DFT results

- tetragonal LaSi2NbO8 (I-4m2): PBE (remark: doubtful) hole conductivity effective mass (directional harmonic mean) 1.394 m₀
- rock-salt strontium telluride, -3% uniaxial strain along [001]: PBEsol energy relative to the unstrained structure 9.896 meV/atom, uniaxial stress (+ tensile, − compressive) -3.059 GPa
- monoclinic Cs3AgAuI5 (Cc): r²SCAN+rVV10 mean atomic volume 42.0 Å³ per atom
- Mo (Im-3m): PBEsol bulk modulus K 281 GPa [observed: bulk modulus = 272 GPa]
- half-Heusler TiNiGe (F-43m): PBEsol (remark: without LO-TO splitting) maximum zone-center phonon frequency (no LO-TO splitting) 289 cm^-1
- Ca3MnN3 (Cmcm): r2SCAN net magnetic moment μ 0.00 μB per atom
- trigonal SrCd2As2 (P-3m1): PBEsol C33 85.30 GPa, C44 26.27 GPa, ν_VRH 0.260, aggregate compressional wave velocity VP 3.938 km s⁻¹, speed of sound (shear waves, polycrystal) 2.244 km s⁻¹, Debye temperature ΘD from the average sound velocity 253.7 K
- AlB2-type YB2 (P6/mmm), +2% uniaxial strain along [11-20]: PBEsol length of lattice vector a 3.286 Å, lattice constant c 3.807 Å, D_calc 5.101 g/cm^3, ⟨dNN⟩ 2.145 Å, minimum first-shell coordination distance d_min of B 1.875 Å, distance from boron to the furthest atom in its first coordination sphere 1.924 Å [observed: unstrained YB2 (AlB2 type, P6/mmm): density = 5.07 g/cm³ (X-ray density); unstrained YB2 (hexagonal, P6/mmm): a = 3.298, c = 3.843 Å]
- orthorhombic Li2AuBi (Cmcm): PBE theoretical band gap 0.00 eV
- fcc aluminum: r2SCAN mean atomic volume 15.9 Å³ per atom [observed: volume = 16.41 Å³/atom (diffraction)]
- hexagonal TmPd3H (P6_3/mmc): r2SCAN D_calc 11.47 g/cm^3, electronic DOS g(EF) 0.18 per eV per atom
- layered LiRhO2 (R-3m), element: Li: r²SCAN, harmonic min ω_opt(Γ) (r2SCAN, < 0 if imaginary) 153 cm^-1, r2SCAN maximum zone-center phonon frequency without the nonanalytic correction 523 cm^-1, softest cell-doubling zone-boundary phonon in r2SCAN (imaginary frequencies given as negative) 60 cm^-1, r2SCAN most negative phonon frequency (0 if no imaginary modes) 0 cm^-1, highest phonon frequency calculated with r2SCAN 627 cm^-1, r²SCAN mean phonon frequency 359 cm^-1
- tetragonal NbVCo4Zn2 (P4/mmm), double counting: fixed, kelvin: 600: PBEsol+DMFT at 600 K with a fixed double counting magnetic-ion character at the poorer band edge in DMFT, set to 0 if gapless or if a wide band determines the gap 0.0 %
- orthorhombic CsAcMgTe3 (Cmcm): PBEsol D_calc 5.17 g/cm^3
- cubic IrSbTe (P2_13): HSE06 theoretical band gap 1.22 eV
- orthorhombic KCa2Ta3O10 (Amm2): r2SCAN D_calc 5.97 g/cm^3, signed distance to the hull of all other phases (positive above) 54 meV/atom, crystal binding energy relative to isolated atoms 6.72 eV/atom
- tetragonal Ga2AlN3 (I-4m2), +1% biaxial strain in the (001) plane: PBEsol perpendicular strain ε⊥ along the (001) normal -1.105 %
- PTeI (P3m1): optB86b-vdW E_form 0.04 eV/atom
- Eu2IrH6Cl (R-3m): PBE theoretical minimum vertical gap between the valence and conduction bands 0.38 eV
- hexagonal ScPd2Be3 (P6/mmm): PBEsol with the coupling to phonons electronic specific heat coefficient γ 16.06 mJ/(mol K²)
- rock-salt zinc sulfide: r2SCAN E_form -0.67 eV/atom [observed: ZnS (zincblende, F-43m): formation enthalpy = -206 kJ/mol (298.15 K)]
- monoclinic HfSSe (Cm), two-dimensional (2D) nanosheet, 2 layers: PET-OMat-S+D3(BJ) (machine-learned potential) energy of cleavage 0.42 J/m^2
- triclinic LiMoF4 (P-1): PBE E_form -2.50 eV/atom
- rhombohedral TiSiC2 (R3m), -1% biaxial strain in the (0001) plane: PBEsol wavenumber of the lowest-lying optical phonon at the Brillouin zone centre (negative if imaginary) 157.7 cm^-1, orientation-averaged phonon thermal conductivity at room temperature 103.3 W/mK, κL (⊥ c, 300 K) 128.2 W/mK, c-axis phonon thermal conductivity κph at room temperature 53.71 W/mK, κl,avg (300 K, no isotope scattering) 114.1 W/mK